{"compound": "BaMgGe", "space_group": "P63/mmc", "method": "r²SCAN shifted to the HSE06 gap + SOC", "refractive index at long wavelengths": 4.31, "electronic permittivity": 18.6, "refractive index at 589 nm": 3.24, "birefringence at long wavelengths": 0.096, "birefringence at 589 nm": 0.345, "onset of direct absorption at 1 per μm [eV]": 0.45}
{"compound": "V2CSb", "space_group": "P63/mmc", "method": "r²SCAN", "density [g/cm³]": 7.221, "mean distance to the nearest neighbour [Å]": 2.255, "lattice constant a [Å]": 3.177, "lattice constant c [Å]": 12.40, "mean distance from the Sb site to its 12 nearest neighbours [Å]": 3.002}
{"compound": "A15 triniobium aluminide", "method": "BLYP", "volume [Å³ per atom]": 18.2}
{"compound": "YTi2Ge2", "space_group": "I4/mmm", "method": "r²SCAN", "nearest neighbours (Ge–Ge) [Å]": 2.50, "nearest neighbours (Ti–Ge) [Å]": 2.63, "nearest neighbours (Y–Ge) [Å]": 3.13}
{"compound": "Ba2Pd6InSn", "space_group": "C2/m", "method": "r²SCAN", "mean Bader charge (Ba) [e]": 1.34, "mean Bader charge (Pd) [e]": -0.57, "mean Bader charge (In) [e]": 0.37, "mean Bader charge (Sn) [e]": 0.35}
{"compound": "NdRu2Si2", "space_group": "I4/mmm", "method": "r²SCAN", "interband ε2 (0.5 eV)": 36, "interband ε2 (0.75 eV)": 29, "interband ε2 (1 eV)": 15, "interband ε2 (1.25 eV)": 13, "interband ε2 (1.5 eV)": 10, "interband ε2 (2 eV)": 16}
{"compound": "AgBi3S5", "space_group": "C2/m", "method": "r²SCAN", "bulk modulus [GPa]": 43}
{"compound": "Ce2Zn6Ge3", "space_group": "P-62m", "method": "r²SCAN", "states at the Fermi level per eV per atom of its element (Ce 5d)": 0.25, "states at the Fermi level per eV per atom of its element (Ce 4f)": 0.21, "states at the Fermi level per eV per atom of its element (Zn 3d)": 0.003, "states at the Fermi level per eV per atom of its element (Ge 4s)": 0.010, "states at the Fermi level per eV per atom of its element (Ge 4p)": 0.064}
{"compound": "Hf2AsTe2", "space_group": "R-3m", "method": "r²SCAN+rVV10", "exfoliation energy [meV/Å²]": 22.4, "exfoliation energy [meV/atom]": 58, "layer states at Fermi level [per eV per atom]": 0.28, "layer work function [eV]": 4.87, "layer thickness between outermost nuclei [Å]": 6.61}
{"compound": "Y6PdCu5", "space_group": "Cmmm", "method": "r²SCAN", "volume [Å³ per atom]": 20.9}
{"compound": "Sc3In2Se6", "space_group": "C2/m", "method": "r²SCAN+rVV10", "states at the Fermi level [per eV per atom]": 0.30}
{"compound": "Nd4V5Si4O22", "space_group": "P-1", "method": "r²SCAN+U", "effective density of valence states at 300 K [per cm³]": 1.9e+20, "distance to the next valence band of its spin [eV]": 0.00, "distance to the valence top of the other spin [eV]": 2.35}
{"compound": "KTlMn2Cl6", "space_group": "C2/c", "method": "HSE", "calculated band gap [eV]": 5.41}
{"compound": "HfMn4In", "space_group": "F-43m", "method": "PBEsol+DMFT", "largest lasting moment of a d shell in the paramagnet [μB]": 2.892, "largest instantaneous moment of a d shell [μB]": 3.261}
{"compound": "orthorhombic bismuth orthotantalate", "system": "on the r2SCAN structure", "experiment": "BiTaO4 (P-1): band gap = 3.06 eV (powder, UV-vis diffuse reflectance)", "method": "mTASK", "calculated least direct gap [eV]": 4.57}
{"compound": "MgZnNBr", "space_group": "Pna21", "method": "r²SCAN", "hydrostatic piezoelectric coefficient [pC/N]": 11.5, "least principal strain coefficient in a field along the polar axis [pC/N]": -5.2, "largest piezoelectric shear coefficient [pC/N]": 12.4, "largest coupling of a shear thickness vibration [%]": 3.5}
{"compound": "NaIn2PuI6", "space_group": "R3", "method": "r²SCAN+rVV10", "magnetisation [T]": 0.14}
{"compound": "LiSr2PuO6", "space_group": "P21/c", "method": "r²SCAN+U", "magnetic moment [μB per atom]": 0.00}
{"compound": "SrSn4", "space_group": "Cmcm", "method": "r²SCAN", "unscreened plasma energy of free electrons [eV]": 5.47, "least unscreened plasma energy over polarisations [eV]": 4.85, "lowest plasmon [eV]": 13.34, "plasmonic quality −ε1/ε2 at 633 nm": 1.1, "sunlight absorbed by an opaque piece [%]": 23, "daylight through a 10 nm film [%]": 21}
{"compound": "Cd4HgSSe4", "space_group": "R3m", "system": "-0.8% biaxial strain in the (0001) plane", "method": "PET-MAD-S 1.6 (machine-learned potential)", "lowest optical phonon at the zone centre (negative if imaginary) [cm⁻¹]": 19.95}
{"compound": "SrFe2Si2", "space_group": "Fddd", "method": "r²SCAN", "log moment slope with log volume": 2.28, "hydrostatic bulk modulus [GPa]": 62.0}
{"compound": "Tl4CdNb2O8", "space_group": "C2/m", "method": "r²SCAN with independent particles and HSE06's gap, where absorption reaches 1 per μm", "remark": "0.41 eV above the gap", "photon energy at which absorption reaches 1 per μm [eV]": 3.60}
{"compound": "BaSn2S3", "space_group": "P21/m", "system": "at 300 K", "method": "r²SCAN+rVV10", "frequency below which heat is carried (50%) [cm-1]": 24, "frequency below which heat is carried (90%) [cm-1]": 75}
{"compound": "Ca3Rh2Ga4", "space_group": "C2/m", "method": "r²SCAN", "bulk modulus [GPa]": 63}
{"compound": "MgZn2O3", "space_group": "Imm2", "method": "r²SCAN", "shear modulus [GPa]": 44.0, "Young's modulus [GPa]": 120, "Poisson ratio": 0.36, "density [g/cm³]": 4.76, "hydrostatic bulk modulus [GPa]": 141, "universal anisotropy index": 2.2}
{"compound": "Rb2LaHgF8", "space_group": "P-1", "method": "r²SCAN", "other spins edge below the valence band top [eV]": 0.29, "other spins edge above the conduction band bottom [eV]": 3.68}
{"compound": "PtAu2Zn3", "space_group": "C2/c", "method": "r²SCAN", "states at Fermi level with spin-orbit coupling [per eV per atom]": 0.30}
{"compound": "YPSe3S", "space_group": "P-1", "system": "interstitial S", "method": "HSE", "transition level above valence band (+2/0) [eV]": 0.14, "transition level below conduction band (+2/0) [eV]": 2.01}
{"compound": "Sr2VS4", "space_group": "P21/m", "method": "r²SCAN+rVV10", "elastic constant (C11) [GPa]": 71.7, "elastic constant (C12) [GPa]": 20.6, "elastic constant (C13) [GPa]": 34.7, "elastic constant (C22) [GPa]": 49.6, "elastic constant (C23) [GPa]": 24.8, "elastic constant (C33) [GPa]": 84.5}
{"compound": "La6Ru2Rh", "space_group": "C2/m", "method": "r²SCAN", "density [g/cm³]": 6.72}
{"compound": "In4AlAsSb4", "space_group": "R3m", "method": "r²SCAN", "lowest optical phonon at the zone centre (negative if imaginary) [cm⁻¹]": 27.98, "mean lattice thermal conductivity at 300 K [W/(m K)]": 11.71, "lattice thermal conductivity across the c axis at 300 K [W/(m K)]": 13.15, "mean lattice thermal conductivity at 300 K with a single isotope of each element [W/(m K)]": 11.79}
{"compound": "Pd8Au2Ge", "space_group": "C2/m", "method": "r²SCAN", "bulk modulus [GPa]": 166}